Task: estimate the r²SCAN result for Ga1 Pd6 Te1 [P4/mmm].
Answer: energy above hull 65 meV/atom, cohesive energy 4.04 eV/atom, states at Fermi level 0.48 per eV per atom, unenhanced Sommerfeld coefficient 9.12 mJ/(mol K²), density 11.07 g/cm³ and formation energy with spin-orbit coupling -0.322 eV/atom

Q: What does r²SCAN give for Cu2AuGe [Pnma]?
A: The energy above hull is 104 meV/atom, the cohesive energy is 3.70 eV/atom, the states at Fermi level is 0.26 per eV per atom, the unenhanced Sommerfeld coefficient is 2.48 mJ/(mol K²), the density is 11.31 g/cm³ and the formation energy with spin-orbit coupling is 0.061 eV/atom.

Q: What does r²SCAN give for Ca2 In1 Pt2 [Immm]?
A: The energy above hull is 21 meV/atom, the cohesive energy is 4.55 eV/atom, the states at Fermi level is 0.43 per eV per atom, the unenhanced Sommerfeld coefficient is 5.05 mJ/(mol K²), the density is 8.62 g/cm³ and the formation energy with spin-orbit coupling is -0.938 eV/atom.

Task: estimate the r2SCAN+U result for Sr2MoO4 [Immm].
Answer: energy above hull 7 meV/atom, states at Fermi level 0.10 per eV per atom, unenhanced Sommerfeld coefficient 1.61 mJ/(mol K²) and density 5.56 g/cm³
In experiments on Sr2MoO4 (I4/mmm), the Sommerfeld coefficient is 11.97 mJ/(mol K²) (below 10 K, by heat-pulse calorimetry, on a polycrystal).

Q: What does r²SCAN give for Mg2 Pd5 Pt1 [Pbam]?
A: The energy above hull is 6 meV/atom, the cohesive energy is 4.19 eV/atom, the states at Fermi level is 0.88 per eV per atom, the unenhanced Sommerfeld coefficient is 16.56 mJ/(mol K²), the density is 10.6 g/cm³ and the formation energy with spin-orbit coupling is -0.485 eV/atom.

Q: What does r²SCAN give for Al4 Pd1 Pt3 Sr2 [P-4m2]?
A: The energy above hull is 0.0 meV/atom, the cohesive energy is 4.92 eV/atom, the states at Fermi level is 0.47 per eV per atom, the unenhanced Sommerfeld coefficient is 11.0 mJ/(mol K²), the density is 8.19 g/cm³ and the formation energy with spin-orbit coupling is -0.997 eV/atom.

Q: What does r²SCAN give for C1 Ge6 Sc10 [P-31m]?
A: The energy above hull is 0.0 meV/atom, the cohesive energy is 5.13 eV/atom, the states at Fermi level is 0.52 per eV per atom, the unenhanced Sommerfeld coefficient is 20.9 mJ/(mol K²) and the density is 4.60 g/cm³.

Task: estimate the r2SCAN+rVV10 result for Nb2WS6 [C2/m].
Answer: energy above hull 113 meV/atom, cohesive energy 5.50 eV/atom, states at Fermi level 0.34 per eV per atom, unenhanced Sommerfeld coefficient 7.11 mJ/(mol K²), density 5.33 g/cm³ and formation energy with spin-orbit coupling -1.003 eV/atom

Q: What does r²SCAN give for CoZn4 [I4/m]?
A: The energy above hull is 40 meV/atom, the cohesive energy is 2.15 eV/atom, the states at Fermi level is 0.14 per eV per atom, the unenhanced Sommerfeld coefficient is 1.65 mJ/(mol K²) and the density is 8.21 g/cm³.

Q: What does r²SCAN give for Au5 Ca12 N2 [C2/m]?
A: The energy above hull is 64 meV/atom, the cohesive energy is 3.44 eV/atom, the states at Fermi level is 0.36 per eV per atom, the unenhanced Sommerfeld coefficient is 16.0 mJ/(mol K²), the density is 4.68 g/cm³ and the formation energy with spin-orbit coupling is -0.726 eV/atom.

Task: estimate the r²SCAN result for In3 Sc5 Sr1 [P6_3/mcm].
Answer: energy above hull 108 meV/atom, cohesive energy 3.60 eV/atom, states at Fermi level 0.75 per eV per atom, unenhanced Sommerfeld coefficient 16.02 mJ/(mol K²) and density 4.87 g/cm³

Q: What does r²SCAN give for Mn2 Mo1 Ta3 [P4/mmm]?
A: The energy above hull is 53 meV/atom, the cohesive energy is 6.09 eV/atom, the states at Fermi level is 0.58 per eV per atom, the unenhanced Sommerfeld coefficient is 8.22 mJ/(mol K²), the density is 13.79 g/cm³ and the formation energy with spin-orbit coupling is -0.111 eV/atom.

Task: estimate the r²SCAN result for Cu1 In1 Y1 [P6_3/mmc].
Answer: energy above hull 56 meV/atom, cohesive energy 3.91 eV/atom, states at Fermi level 0.49 per eV per atom, unenhanced Sommerfeld coefficient 3.45 mJ/(mol K²) and density 6.86 g/cm³

Task: estimate the r²SCAN result for Al1 Cu2 Zn3 [Fddd].
Answer: energy above hull 73 meV/atom, cohesive energy 2.70 eV/atom, states at Fermi level 0.29 per eV per atom, unenhanced Sommerfeld coefficient 4.08 mJ/(mol K²) and density 7.41 g/cm³

Q: What does r²SCAN give for Ga2 Mg1 Rh2 [P4/mbm]?
A: The energy above hull is 43 meV/atom, the cohesive energy is 4.31 eV/atom, the states at Fermi level is 0.26 per eV per atom, the unenhanced Sommerfeld coefficient is 3.05 mJ/(mol K²) and the density is 8.18 g/cm³.

Task: estimate the r²SCAN result for ScIrAl [Pnma].
Answer: energy above hull 63 meV/atom, cohesive energy 5.91 eV/atom, states at Fermi level 0.64 per eV per atom, unenhanced Sommerfeld coefficient 4.50 mJ/(mol K²), density 8.53 g/cm³ and formation energy with spin-orbit coupling -0.986 eV/atom